DFT results

| Formula | Space group | Case | Functional | Remark | Result | observed |
|---|---|---|---|---|---|---|
| CuMgSi₂O₆ | C2/c, no. 15 | - | r²SCAN | elastically unstable | volumetric mass density 3.87 g cm⁻³ | - |
| SnS(100) slab | P4/nmm, no. 129 | 10.4 Å film | r²SCAN-L | - | surface electron affinity χ 3.73 eV | SnS (orthorhombic (GeS-type, Pnma)): surface electron affinity 3.78 eV ((100) face, photoemission plus optical absorption) |
| Mo₃S₃I(01-12) slab | R-3, no. 148 | I (out of MoI) termination above S, Mo (out of MoI) and Mo | r²SCAN | - | azimuthally averaged tensile surface stress -0.1 N/m | - |
| Si-I | - | nearest-neighbor Al_Si–N_Si pair | HSE06 | - | binding energy Eb (> 0 is attractive) for EF at the VBM 1.60 eV; binding energy Eb (> 0 is attractive) for EF at midgap 1.49 eV; binding energy Eb (> 0 is attractive) for EF at the CBM 0.77 eV; binding energy Eb (> 0 is attractive) for neutral pair from neutral constituents 2.06 eV | - |
| MgScAu₂ | P4/mmm, no. 123 | - | SOGGA | - | lowest q = 0 optical phonon frequency ν_opt (minus sign if imaginary) 68.75 cm-1 | - |
| Sr₂Cr₂O₅ | Pmmm, no. 47 | spins alternating (001) planes | r²SCAN-L | doubtful | electronic density of states near the Fermi level (within about 0.2 eV) 0.481 states/eV per atom; spin polarisation in the vicinity of the Fermi level -20.75 %; largest atomic spin magnetic moment 3.012 Bohr magnetons | - |
| TaN(10-10) (P-6m2) on top of NaHF₂(01-12) | - | - | r²SCAN+rVV10 with HSE06 band edges | this method failed a lab check: a barrier's change between two metals on one substrate | n-type barrier height 3.85 eV; p-type barrier height 5.57 eV | - |
| Ba₃MgGa₄ | Pmmn, no. 59 | - | r²SCAN | - | first-neighbor distance r(Ga–Ga) 2.68 angstrom; dNN(Mg–Ga) 2.70 angstrom; dNN(Ba–Mg) 3.29 angstrom | - |
| NaAgAl2S4 | I-42m | - | r²SCAN | - | Ag 4d electron count per atom (filled states) 9.9; silver 4d band centre (filled states only, valence band top at zero) -2.76 eV; Al 3p electron count per atom (filled states) 1.6; S 3p electron count per atom (filled states) 4.9; sulfur 3p band centre (filled states only, valence band top at zero) -2.58 eV | - |
| Sr5Mn5O13 | P4/m | - | HSE06 | - | HSE06 Young's modulus 217 GPa; HSE06 shear modulus G 88 GPa; elastic bulk modulus 135.2 GPa | - |
| wurtzite BeTe | - | Ga_Be center | DD-RSH-CAM | further charges may be stable | charge-state transition level (+/-) referenced to the VBM 2.08 eV; charge-state transition level (+/-) under the CBM 1.07 eV | - |
| TiMoPd | P4/nmm, no. 129 | on the lattice of VMoPd | r²SCAN | - | lowest q = 0 optical phonon frequency ν_opt (minus sign if imaginary) 105.4 cm-1 | - |
| ordered TiFeCoGa₀.₅Al₀.₅ | P-4m2, no. 115 | - | r²SCAN | - | formation energy per atom -0.41 eV per atom | - |
| beta-MgMoO4 | C2/m | -0.75% biaxial strain in the (001) plane | HSE06 | - | distance from magnesium to the furthest atom in its first coordination sphere 2.161 angstrom; (001) out-of-plane strain 0.467 % | - |
| Ti₃GeN₂ | P6₃/mmc, no. 194 | - | r²SCAN | - | Drude plasma energy 3.6 eV; square root of the mean-square Fermi velocity 0.37 ×10⁶ m/s; D(EF) including both spins 0.42 per eV per atom; electron-phonon coupling strength 0.53; transport e-ph coupling strength (λtr) 0.57; energy below which phonons contribute 50% of the transport coupling constant λtr 31 meV | - |
| Y5Si3 | P63/mcm | - | r²SCAN | - | Y 4d electron count per atom (filled states) 2.0; centroid of the occupied Y 4d PDOS (EF = 0) -1.87 eV; Si 3p electron count per atom (filled states) 3.2; centroid of the occupied Si 3p PDOS (EF = 0) -2.10 eV | - |
| Ba8PdAu2 | C2/m | - | r²SCAN | - | Pd-site Vzz -8.58 ×10²¹ V/m²; asymmetry parameter η of the Pd EFG tensor 0.59; Pd quadrupolar coupling magnitude 137 MHz; highest NQR transition frequency for Pd 38.8 MHz | - |
| KPaOS₂ | P4/mmm, no. 123 | - | r²SCAN | - | formation energy per atom -2.38 eV per atom | - |
| FeAsP | Pmn2₁, no. 31 | - | r²SCAN | - | mean atoms-in-molecules (AIM) basin volume for Fe 10.1 Å³; mean atoms-in-molecules (AIM) basin volume for As 16.2 Å³; mean atoms-in-molecules (AIM) basin volume for P 15.0 Å³ | - |
| Ca2Nb2O7 | Cmc21 | - | r²SCAN | - | calculated electronic band gap Eg in the nonpolar reference state 2.71 eV | - |
| TlTbS₂ | R-3m, no. 166 | - | HSE06 | - | ε_inf 6.41; n 2.53; birefringence 0.109; sub-bandgap reflectance 0.188; clamped-ion polarisability 15.9 Å³ per formula unit | - |
| YRhSi | Pnma | - | r²SCAN | - | phonon free energy at 50 K 35 meV per atom; phonon free energy at 100 K 32 meV per atom; phonon free energy at 200 K 15 meV per atom; phonon free energy at 298 K -12 meV per atom; phonon free energy at 600 K -137 meV per atom; phonon free energy at 1000 K -362 meV per atom | - |
| Cd3AsCl3 | Pnma | - | r²SCAN+rVV10 | - | mean net atomic charge of Cd from Bader analysis 0.88 e; mean net atomic charge of As from Bader analysis -0.64 e; mean net atomic charge of Cl from Bader analysis -0.67 e | - |
| Sr₂Au₄Zn₃Al | P-4m2, no. 115 | - | r²SCAN | - | density of states at the Fermi level with spin-orbit coupling 0.42 per eV per atom | - |